DFT results

Compound & Space group & Case & Functional & Result & experimental value \\
\hline
Cu6P2S & No. 139 & - & PBEsol, quasi-harmonic to first order, at constant pressure, with the electrons' part, if any & Cp at 300 K (PBEsol) 219.6 J/(mol K) & - \\
rock-salt muriate of potash (KCl) & No. 225 & - & DFT-PBEsol & coefficient of linear expansion at 300 K averaged over the three principal axes 36.74 10⁻⁶/K; Gruneisen gamma at 300 K 1.579; CP(T = 300 K) 51.06 J/(mol K); entropy at 298.15 K 82.42 J/(mol K) & linear thermal expansion coefficient 36 10⁻⁶/K (sylvite), Grüneisen parameter 1.383 (rock salt, single crystal, 297 K, resonance), heat capacity 50.6 J/(mol K) (273 K), standard entropy 19.7 cal/(mol K) (298 K) \\
Nowotny–Juza lithium zinc phosphide (LiZnP) & - & under 3 GPa & DFT-PBEsol & wavenumber of the lowest-lying optical phonon at the Brillouin zone centre (negative if imaginary) 254.1 1/cm; coefficient of linear expansion at 300 K averaged over the three principal axes 12.38 10⁻⁶/K; Gruneisen gamma at 300 K 1.277; CP(T = 300 K) 64.86 J/(mol K); entropy at 298.15 K 70.17 J/(mol K) & - \\
Ti2Be17 & No. 166 & - & PBEsol, quasi-harmonic to first order, at constant pressure, with the electrons' part, if any & Cp at 300 K (PBEsol) 312 J/(mol K) & - \\
CaPd2Si2 & I4/mmm & - & PET-OMAD-S (machine-learned potential) & wavenumber of the lowest-lying optical phonon at the Brillouin zone centre (negative if imaginary) 119.4 1/cm; coefficient of linear expansion at 300 K averaged over the three principal axes 14.59 10⁻⁶/K; Gruneisen gamma at 300 K 2.099; CP(T = 300 K) 117.30 J/(mol K); entropy at 298.15 K 151.45 J/(mol K) & - \\
GdTa3H8 & Pm-3m & element: H & a learned potential, harmonic, at constant volume, on a structure that the potential relaxed and DFT didn't & harmonic heat capacity at 298 K by a learned potential 116 J/(mol K) & - \\
InGa2Sb3 & No. 119 & - & DFT-PBEsol & wavenumber of the lowest-lying optical phonon at the Brillouin zone centre (negative if imaginary) 41.08 1/cm; coefficient of linear expansion at 300 K averaged over the three principal axes 6.131 10⁻⁶/K; Gruneisen gamma at 300 K 0.681; CP(T = 300 K) 144.24 J/(mol K); entropy at 298.15 K 244.86 J/(mol K) & - \\
Ti2MoAl & No. 225 & - & PBEsol, quasi-harmonic to first order, at constant pressure & Cp at 300 K (PBEsol) 92.8 J/(mol K) & - \\
Au2Bi & No. 227 & - & PET-OMAD-S (machine-learned potential) & wavenumber of the lowest-lying optical phonon at the Brillouin zone centre (negative if imaginary) 13.10 1/cm; coefficient of linear expansion at 300 K averaged over the three principal axes 19.26 10⁻⁶/K; Gruneisen gamma at 300 K 3.529; CP(T = 300 K) 78.42 J/(mol K); entropy at 298.15 K 168.03 J/(mol K) & - \\
CaTl & No. 166 & - & PET-OMAD-S (machine-learned potential) & coefficient of linear expansion at 300 K averaged over the three principal axes 21.17 10⁻⁶/K; Gruneisen gamma at 300 K 1.522; CP(T = 300 K) 50.14 J/(mol K); entropy at 298.15 K 96.68 J/(mol K) & - \\
NaInO2 (sodium indate) & No. 166 & - & DFT-PBEsol & entropy at 298.15 K 88.12 J/(mol K) & - \\
MgCdTe2 & No. 156 & - & PET-OMAD-S (machine-learned potential) & wavenumber of the lowest-lying optical phonon at the Brillouin zone centre (negative if imaginary) 24.82 1/cm; coefficient of linear expansion at 300 K averaged over the three principal axes 4.837 10⁻⁶/K; linear thermal expansion coefficient perpendicular to the c axis at 300 K 6.171 10⁻⁶/K; CTE ∥ c at 300 K 2.168 10⁻⁶/K; Gruneisen gamma at 300 K 0.465; CP(T = 300 K) 95.92 J/(mol K) & - \\
CsAlCl4 (caesium tetrachloroaluminate) & No. 62 & temperature: 300 & PET-MAD, anharmonic (SCPH), at 300 K (on a structure that the potential relaxed and DFT didn't) & volume at 300 K from SCPH with a machine-learned potential 34.32 Å³/atom; MLP-based SCPH phonon entropy Sph at 300 K 251.4 J/(mol K) & volume 32.35 Å³/atom (diffraction) \\
Ni3Si (trinickel silicide) & No. 221 & - & DFT-PBEsol & wavenumber of the lowest-lying optical phonon at the Brillouin zone centre (negative if imaginary) 208.8 1/cm; coefficient of linear expansion at 300 K averaged over the three principal axes 10.70 10⁻⁶/K; Gruneisen gamma at 300 K 2.114; CP(T = 300 K) 92.44 J/(mol K); entropy at 298.15 K 100.80 J/(mol K) & linear thermal expansion coefficient 9 10⁻⁶/K (293 to 643 K) \\
Zr3C2 & Fddd & - & a learned potential, quasi-harmonic to first order, at constant pressure, on a structure that the potential relaxed and DFT didn't & MLIP-predicted specific heat at constant pressure at 300 K 98.5 J/(mol K) & - \\
Al3P2As & No. 156 & - & PET-OMAD-S (machine-learned potential) & wavenumber of the lowest-lying optical phonon at the Brillouin zone centre (negative if imaginary) 72.20 1/cm; coefficient of linear expansion at 300 K averaged over the three principal axes 3.024 10⁻⁶/K; linear thermal expansion coefficient perpendicular to the c axis at 300 K 4.051 10⁻⁶/K; CTE ∥ c at 300 K 0.968 10⁻⁶/K; Gruneisen gamma at 300 K 0.425; CP(T = 300 K) 127.50 J/(mol K) & - \\
K2LiSb & No. 63 & - & PET-MAD, harmonic (on a structure that the potential relaxed and DFT didn't) & ω_upper/ω_lower of the lowest phonon gap (MLIP, 1 if none) 1.43; zero-point vibrational energy (ZPVE) from a machine-learning interatomic potential 24.8 meV atom⁻¹; vibrational entropy at 298 K by a learned potential 171.6 J/(mol K); harmonic heat capacity at 298 K by a learned potential 94.8 J/(mol K) & - \\
Sb2SiO5 & No. 14 & - & a learned potential, harmonic, at constant volume, on a structure that the potential relaxed and DFT didn't & harmonic heat capacity at 298 K by a learned potential 140.8 J/(mol K) & - \\
MgBe4S5 & No. 82 & - & r²SCAN, quasi-harmonic to first order, at constant pressure, with the electrons' part, if any & r2SCAN isobaric heat capacity at 300 K 193 J/(mol K) & - \\
ErMg3 & No. 225 & - & PBEsol, quasi-harmonic to first order, at constant pressure, with the electrons' part, if any & Cp at 300 K (PBEsol) 97.6 J/(mol K) & - \\
CaNi2Si2 & No. 139 & - & DFT-PBEsol & wavenumber of the lowest-lying optical phonon at the Brillouin zone centre (negative if imaginary) 141.0 1/cm; coefficient of linear expansion at 300 K averaged over the three principal axes 11.76 10⁻⁶/K; Gruneisen gamma at 300 K 1.615; CP(T = 300 K) 114.95 J/(mol K); entropy at 298.15 K 131.05 J/(mol K) & - \\
rock-salt sodium iodide (NaI) & - & - & DFT-PBE & coefficient of linear expansion at 300 K averaged over the three principal axes 47.30 10⁻⁶/K; Gruneisen gamma at 300 K 1.882; CP(T = 300 K) 53.00 J/(mol K); entropy at 298.15 K 100.22 J/(mol K) & linear thermal expansion coefficient 44.7 10⁻⁶/K (cubic, single crystal), Grüneisen parameter 1.71 (283 K), heat capacity 52.1 J/(mol K) (298.15 K, evaluated compilation), standard entropy 98.5 J/(mol K) (298 K) \\
La3AgSnS7 & P63 & - & a learned potential, harmonic, at constant volume, on a structure that the potential relaxed and DFT didn't & harmonic heat capacity at 298 K by a learned potential 276 J/(mol K) & - \\
α-Sr2VO4 & No. 139 & - & harmonic phonons (r²SCAN+U, with PBE+U's Born charges) & vibrational entropy at 298 K (r2SCAN+U) 157.5 J/(mol K); minimum phonon frequency over cell-doubling q-points calculated with r2SCAN+U (negative values indicate imaginary modes) 65 1/cm; r2SCAN+U top-to-bottom frequency ratio of the first phonon gap (1 if gapless) 1; r2SCAN+U maximum zone-center phonon frequency without the nonanalytic correction 594 1/cm; largest imaginary phonon frequency (r2SCAN+U, reported as negative, 0 if none) 0 1/cm; lowest ω_opt(Γ) (r2SCAN+U, < 0 if imaginary) 120 1/cm & highest zone-centre phonon 612 cm⁻¹ (tetragonal K2NiF4-type, ceramic, 13 K, infrared reflectivity) \\